First-principles data

Within r²SCAN+rVV10, AuGaBi3 (Ima2) is found to have a density of states at the Fermi level with spin-orbit coupling of 0.36 per eV per atom.
Within r²SCAN+rVV10, TiP2H8Br6 (P-3m1) is found to have a calculated energy gap of 1.87 eV.
wurtzite gallium mononitride (P63mc) (-1.2% uniaxial strain along [11-20]) was studied in DD-r²SCANH, where its calculated energy gap equals 3.52 eV. In experiments on unstrained GaN (wurtzite, P63mc), the band gap is 3.4 eV (optical).
Within DFT (r2SCAN), the (100) surface of ZnB4O7 (Cmcm) (ending in O over B) is found to have a γ_surf of 0.92 J m-2.
Within r²SCAN+SOC, Ag3(SO4)F (P-43m) (remark: The undoped crystal's own electrons and holes change the coefficient by 10 μV/K or more up to 10¹⁸ per cm³ at 900 K, and the second set's often at heavier doping and lower temperature too. Those values hang on the gap, and on giving electrons and holes the same relaxation time. r2SCAN usually makes a gap too narrow. HSE06 gives these bands a gap of 2.55 eV) is found to have a Seebeck coefficient S of the undoped material at 900 K of -493 μV/K.
Within r²SCAN+rVV10, a L12 VIr3 (110)/monoclinic Cu2GeS3 (010) junction (remark: this method failed a lab check: work of separation) is found to have a W_sep of 3.22 J m-2.
Within r²SCAN+rVV10, C10H8N2O2S (P-1) is found to have a density-of-states mass of conduction electrons of 8.2 m₀, an electron effective density of states (Nc) at 300 K of 5.9e+20 per cm³, an energy offset of the second conduction band from the first of 0.00 eV, a hole effective mass m_p* of 7.0 m₀, a hole density-of-states effective mass of 5.9 m₀ and a hole effective density of states (Nv) at 300 K of 3.6e+20 per cm³.
La6Ga2ON (Fm-3m) was studied in r²SCAN+rVV10, where its reflectivity at 450 nm equals 58 %, its reflectivity at 550 nm equals 55 %, its reflectivity at 633 nm equals 63 % and its reflectivity at 650 nm equals 64 %.
The (111) facet of InSn3Sb (C2/m) was studied in r²SCAN+rVV10, where its γ_surf equals 0.72 J m-2.
Fe5NiRh2 (I4/mmm) was studied in DFT (r2SCAN), where its net magnetic moment μ equals 2.24 μ_B/atom.
CsCaP (P4/nmm) (+0.5% biaxial strain in the (001) plane) was studied in r²SCAN+D4, where its lowest zone-centre optic mode frequency (negative when imaginary) equals 49.85 cm⁻¹, its average ε_∞ equals 5.264, its static refractive index n(0) averaged over directions equals 2.294 and its optical birefringence (extraordinary minus ordinary) equals -0.047.
Within r²SCAN+rVV10, a tetragonal MoSi2 (110)/hexagonal MoTe2 (0001) junction, fit 2 (remark: this method failed a lab check: work of separation) is found to have a W_sep of 0.801 J m-2.
Ta2MoCo (Fm-3m) was studied in DFT (r2SCAN), where its density of states at the Fermi level with spin-orbit coupling equals 0.58 per eV per atom.
Within DFT (LDA), BaCaY4O8 (F-43m) is found to have an average ε_∞ of 3.876, a static refractive index n(0) averaged over directions of 1.969 and an optical birefringence (extraordinary minus ordinary) of 0.000.
Cu6InSn (P-6m2) was studied in SevenNet-l3i5 (machine-learned potential) (remark: without LO-TO splitting), where its highest optical phonon frequency at Γ equals 220 cm⁻¹.
The (11-20) facet of CuZnOS (P3m1) (6.6 Å film) was studied in DFT (LDA), where its calculated energy gap equals 0.00 eV.
Li4Hg (I4/m) was studied in DFT (r2SCAN), where its density of states at the Fermi level with spin-orbit coupling equals 0.37 per eV per atom.
Within DFT (r2SCAN), the (114) facet of Mn3Ir (I4/mmm) is found to have a γ_surf of 1.85 J m-2.
Ca(OH)Cl (P3m1) was studied in r²SCAN+rVV10, where its electron eff. mass (ab plane) equals 0.44 m₀ and its effective electron mass in the c direction equals 0.43 m₀.
La12Co6Sn (Im-3) was studied in DFT (r2SCAN), where its number of interstitial electrons per formula unit equals 0.61.
Within rigid-ion Morse (force field), MgGeO3 (magnesium metagermanate) (Pbca) is found to have a volume of 12.0 Å3/atom. When MgGeO3 (C2/c) is measured, the volume is 10.88 Å³/atom (293 K, diffraction).
A N_S center in Ag3NbS4 (P-43m) (in the growth that favours it most) was studied in r²SCAN+rVV10 with HSE06 band edges (remark: further charges may be stable), where its defect formation energy at mid-gap equals 3.07 eV.
MgCdZn2O4 (Pm) was studied in DFT (r2SCAN), where its unit-cell parameter a equals 5.321 Å, its b equals 3.314 Å, its unit cell dimension c equals 5.845 Å and its β angle of the conventional unit cell equals 90.50 deg.
RhIrIn2 (P4/mmm) was studied in DFT (r2SCAN), where its L* value equals 75, its CIE a* equals 0.00, its CIELAB b* (+ yellow, − blue) equals 6 and its CIELAB chroma C* equals 6.